r2SCAN+rVV10 gives CsGeAsCl6 in P312 an energy above the ground-state hull of 156 meV per atom, a cohesive energy (E_coh) of 2.93 eV per atom and a mass density of 2.76 g/cc.

r2SCAN predicts that the amorphous SiO2/largely crystalline HfO2 stack with an Ca–Ra oxide layer, 75% Ca and 25% Ra (remark: a learned potential made the glass) has a Vth change of -1.107 V, a Δt (thickness added to the stack) of 2.487 angstrom and an energy relative to the crystalline oxide, normalised per cation of -0.750 eV.

r2SCAN predicts that BaPdAuSn2 in P4/nmm has a Sn 5s electron count per atom (filled states) of 1.6, a band center ε_5s − E_F of occupied Sn states of -7.27 eV, a Sn 5p electron count per atom (filled states) of 3.0 and a band center ε_5p − E_F of occupied Sn states of -2.57 eV.

rev-vdW-DF2 gives orthorhombic perovskite sodium magnesium fluoride a calculated energy gap of 6.91 eV.

evGW0 gives rutile titania in P42/mnm a calculated energy gap of 3.75 eV. Measurements on it find a band gap of 3.03 eV (rutile).

PBEsol gives MgZnHg4Se4Te2 in Cm (remark: without LO-TO splitting) a top zone-centre optical mode of 258 cm^-1.

HSE06 gives NiGe(101)/Ge(111) junction with Pt replacing Ni at the interface (incorporated dose: 1.79x10^14 at/cm2) (remark: an idealized interface; the same calculation in r2SCAN failed its lab check) an n-type Schottky barrier Φ_Bn of 0.43 eV and a p-type Schottky barrier height of 0.32 eV.

r2SCAN+rVV10 gives RbK3Cu2P2 in Pm an energy above the ground-state hull of 3 meV per atom, a cohesive energy (E_coh) of 2.79 eV per atom and a mass density of 3.10 g/cc.

r2SCAN+rVV10 with HSE06 band edges predicts that R-3c AlF3(10-14) on Pm-3m SrTiO3(110) has a VBO (AlF3 relative to SrTiO3) of -2.98 eV and a CBO (AlF3 relative to SrTiO3) of 4.43 eV.

r2SCAN predicts that Y2Ni4IrAs3 in P-4m2 has an electronic DOS at the Fermi energy of 0.77 per eV per atom.

r2SCAN predicts that YSn3 in Amm2 has an electronic DOS at the Fermi energy of 0.45 per eV per atom.

r2SCAN+rVV10 gives C19H16N2O in P-1 a hole eff. mass (2° from c) of 2.4 m_e and a hole effective mass at 18° from [110] of 19 m_e.